Compound & Space group & Case & Theory & Cell volume per atom [Å³/atom] & expt. \\
\hline
Al2Si2SbP & Pm & 1 + 1 superlattice & DFT-PBEsol & 23.0 & - \\
tetragonal LaCoGe & P4/nmm, #129 & treated as non-magnetic & DFT-PBEsol & 19.8 & LaCoGe (P4/nmm): volume 20.60 Å³/atom (diffraction) \\
triclinic YRu3P4 & P-1, #2 & - & r2SCAN+rVV10 & 15.3 & - \\
Cu3Ga2Sb & P4/mmm & - & DFT-r2SCAN & 15.7 & - \\
cubic RhPtCuIn & F-43m, #216 & - & DFT-r2SCAN & 15.0 & - \\
rhombohedral Na2SiTeO6 & R3, #146 & - & DFT-PBEsol & 11.5 & - \\
CaAl2O4-II & - & - & DFT-r2SCAN & 12.5 & volume 12.73 Å³/atom (diffraction) \\
monoclinic Mg2PbZnTe4 & Pm, #6 & - & SCAN & 33.6 & - \\
monoclinic GaAl5P5As & Cm, #8 & +1% equibiaxial strain in (001) & DFT-r2SCAN & 21.2 & - \\
cubic SiSe2 & Pa-3, #205 & - & DFT-HSE06 & 19.0 & SiSe2 (Ibam): volume 28.28 Å³/atom (diffraction) \\
orthorhombic Hf3B4 & Immm, #71 & - & r2SCAN-L & 11.6 & - \\
monoclinic Ti2P2O9 & P2_1/c, #14 & -0.8% uniaxial strain parallel to [010] & DFT-r2SCAN & 15.0 & unstrained Ti2P2O9 (P-1): volume 14.88 Å³/atom (diffraction) \\
Y2InGe2 & Cmmm & - & DFT-r2SCAN & 23.4 & - \\
InAlN2 & I-42d & -1.5% uniaxial strain along [001] & DFT-r2SCAN & 12.7 & - \\
rhombohedral KIrS2 & R-3m, #166 & - & optB88-vdW & 20.1 & - \\
tetragonal Ba2PuS6 & P4_2/nmc, #137 & - & r2SCAN+rVV10 & 25.6 & - \\
monoclinic La6RuPt2 & P2_1/c, #14 & - & DFT-r2SCAN & 31.3 & - \\
orthorhombic TmAu3 & Pmmn, #59 & - & vdW-DF2 & 22.2 & volume 18.83 Å³/atom (diffraction) \\
trigonal Ta2Si & P-3m1, #164 & -1% equibiaxial strain in (10-10) & DFT-r2SCAN & 17.4 & - \\
monoclinic FeF3 & C2/m, #12 & - & r2SCAN+U+rVV10 & 13.2 & FeF3 (R-3c): volume 12.98 Å³/atom (diffraction) \\
orthorhombic ordered In0.75Ga0.25Sb & I2_12_12_1, #24 & - & DFT-PBEsol & 33.0 & - \\
monoclinic Ca2Pd6P & C2/m, #12 & - & DFT-r2SCAN & 17.4 & - \\
K4Be4AsP3 & Imm2 & - & SOGGA11 & 23.0 & - \\
orthorhombic Ba4CrGeS8 & Pmc2_1, #26 & - & DFT-r2SCAN & 27.1 & - \\
Mo5W4 & P-3m1 & - & DFT-PBEsol & 15.5 & - \\
monoclinic Fe3Co5 & C2, #5 & - & DFT-r2SCAN & 11.3 & - \\
CoNi4Cu2 & C2/m & - & PET-OMat-S (machine-learned potential) & 11.0 & - \\
tetragonal ZrTi2Pd5 & P4mm, #99 & - & PET-OMAD-S (machine-learned potential) & 15.7 & - \\
AuAsO2 & P21/m & - & DFT-PBEsol & 14.5 & - \\
tetragonal MgMoRu2 & P4/mmm, #123 & - & DFT-r2SCAN & 14.8 & - \\
tetragonal Sc2MgAg & P4/mmm, #123 & - & DFT-r2SCAN & 21.4 & - \\
cubic Mg3SnN & Pm-3m, #221 & - & DFT-r2SCAN & 16.6 & - \\